Calculated properties

LuVₓP₁₋ₓO₄ (x = 0.75) [I4₁/amd], random mixed crystal | DFT-r2SCAN | mixing energy per atom (ΔE_mix): 3.0 meV atom⁻¹ | regular solution parameter Ω: 0.096 eV per shared site | density: 6.35 g/cm^3 | relative excess volume V^E/V_Vegard: 0.1 %
As₂In₂Sr [P6₃/mmc] | DFT (LDA) | V/N: 27 Å3/atom
Hf₂Se₄Ti [C2/m] | DFT-r2SCAN | ρλ along the worst axis: 61.1 ×10⁻¹⁶ Ω m²
vertical WS₂/WSi₂N₄ heterostructure of monolayers | r2SCAN+rVV10 | interlayer binding energy: 19.73 meV/Å² | van der Waals gap: 3.349 Å | potential step due to the interface dipole: 0.117 eV
CaInPd [P-62m] | DFT-r2SCAN | V/N: 23 Å3/atom
Ta₂Te₆Zr [C2/m] | r2SCAN+rVV10 | ε2 at 3 eV excluding the intraband (Drude) term: 6.5 | ε2 at 5 eV excluding the intraband (Drude) term: 11
Ag₇Cu [Fm-3m] | DFT-HSE06 | D(E) averaged from about 0.4 eV below to about 0.4 eV above EF: 0.229 states/eV per atom
CaLa₂Sn₅ [Cmcm] | DFT-r2SCAN | per-atom electron population of the occupied Sn(5p) states: 2.7 | band center ε_5p − EF of occupied Sn states: -2.70 eV
PdPtTi₂Zn₄ [P-4m2] | DFT-r2SCAN | Re(ε) at 633 nm: -1.2 | imaginary part of the dielectric function at 633 nm: 19
CuHfSc [P4/nmm] | DFT-r2SCAN | calculated band-gap energy: 0.0 eV
delafossite cuprous ferrite [R-3m] | r2SCAN+U | 11 component of the elastic stiffness tensor in Voigt notation: 221 GPa | 12 component of the elastic stiffness tensor in Voigt notation: 82.8 GPa | 13 component of the elastic stiffness tensor in Voigt notation: 120 GPa | 33 component of the elastic stiffness tensor in Voigt notation: 465 GPa | 44 component of the elastic stiffness tensor in Voigt notation: 25.1 GPa | 14 component of the elastic stiffness tensor in Voigt notation: -0.4 GPa; vs experiment: C12 110 GPa (100 K, ultrasonic sound velocity)
Mg₈PtZn₂ [C2/m] | DFT-r2SCAN | average Mg Bader charge: 1.41 e | average Pt Bader charge: -4.70 e | average Zn Bader charge: -3.30 e
BiIrO₈Zn₂ [Cmmm] | DFT-r2SCAN | minimum Ir–O interatomic distance: 1.81 Å | minimum Zn–O interatomic distance: 2.01 Å | minimum Bi–O interatomic distance: 2.03 Å
Sc4RhPdGa2 [R-3m] | DFT-r2SCAN | per-atom electron population of the occupied Sc(3d) states: 1.8 | band center ε_3d − EF of occupied Sc states: -2.17 eV | per-atom electron population of the occupied Rh(4d) states: 8.3 | band center ε_4d − EF of occupied Rh states: -2.74 eV | per-atom electron population of the occupied Pd(4d) states: 9.2 | band center ε_4d − EF of occupied Pd states: -3.55 eV
Cu₂GeO₃ [Cc], Oᵢ | r2SCAN, against HSE06's band edges | EA − EV: 1.08 eV | min(ET − EV, EC − ET) for the deepest defect level: 0.47 eV
Au₄SbSn [P4mm] | SevenNet-l3i5 (machine-learned potential) (remark: doubtful: it relaxed to a cell whose proportions differ from the given one's by over 8%) | bulk elastic modulus: 93 GPa
Ag₂F₆Sr [Cmcm] | DFT-r2SCAN | splitting between the top valence band and the next same-spin band: 0.00 eV
TaAg8 [I4/mmm], at 2 GPa | DFT-PBEsol | D(E) averaged from about 0.2 eV below to about 0.2 eV above EF: 0.392 states/eV per atom
AsCuSbTe [R-3m] | r2SCAN+rVV10 | V/N: 26 Å3/atom
CoIrTe₄ [P2/m] | r2SCAN+rVV10 | density of states at the Fermi level: 0.51 per eV per atom
Li₃Mn₃O₁₀Ti₂ [P-1] | r2SCAN+U | modulus of rigidity (G): 66 GPa | modulus of elasticity in tension: 165 GPa
AgIrMnO₆ [P-31c] | DFT-HSE06 | calculated band gap in one spin channel: 0.68 eV
BGaTa₂ [Cm] | WC | D(E) averaged from about 0.4 eV below to about 0.4 eV above EF: 0.324 states/eV per atom
La3Cu4Ga2 [C2/m] | DFT-r2SCAN | CIE 1976 lightness: 79 | redness (a*): 2 | b* (CIELAB color): 7 | chroma (C*ab): 8
CaCo₂NSi₂ [I4/mmm] | DFT-r2SCAN | Re(ε) at 633 nm: 5.3 | imaginary part of the dielectric function at 633 nm: 12
RbCuCoO2 [P21] | r2SCAN+U | maximum magnetic moment on an individual atom: 2.45 μ_B | volume magnetization μ0M: 0.00 T | lowest energy among non-FM spin configurations, referenced to FM: -55.3 meV per magnetic atom
BiO₆V₂ [P-1] | r2SCAN+U | per-atom electron population of the occupied Bi(6s) states: 1.8 | Bi 6s-band center vs. VBM (occupied states): -9.06 eV | per-atom electron population of the occupied Bi(6p) states: 1.1 | Bi 6p-band center vs. VBM (occupied states): -5.36 eV | per-atom electron population of the occupied V(3d) states: 2.9 | V 3d-band center vs. VBM (occupied states): -4.53 eV
KO₅PuV [C2/c] | r2SCAN+U | potassium electric field gradient (Vzz): -2.49 ×10²¹ V/m² | (Vxx − Vyy)/Vzz at the K site: 0.90 | modulus of the potassium nuclear quadrupole coupling e²Qq/h: 3.62 MHz | highest nuclear quadrupole resonance frequency of potassium: 2.04 MHz | vanadium electric field gradient (Vzz): 1.03 ×10²¹ V/m² | (Vxx − Vyy)/Vzz at the V site: 0.61
33.3In₂O₃–40MgO–26.7WO₃ glass (mol%) | r2SCAN+rVV10 (remark: a learned potential made the glass) | harmonic cV at 500 K: 0.462 J g⁻¹ K⁻¹ | harmonic cV at 600 K: 0.477 J g⁻¹ K⁻¹
Al₂Ni₉Zr [P4/mmm] | DFT-r2SCAN | R at λ = 450 nm: 56 % | R at λ = 550 nm: 63 % | R at λ = 633 nm: 67 % | R at λ = 650 nm: 67 %
EuMgGe [Pnma] | DFT-r2SCAN | ρλ along the worst axis: 91.6 ×10⁻¹⁶ Ω m² | transport spin polarization Pt: 100 %
B₂NP [I-42d] | DFT-PBEsol (remark: without LO-TO splitting) | highest optical phonon frequency at Γ: 924 cm-1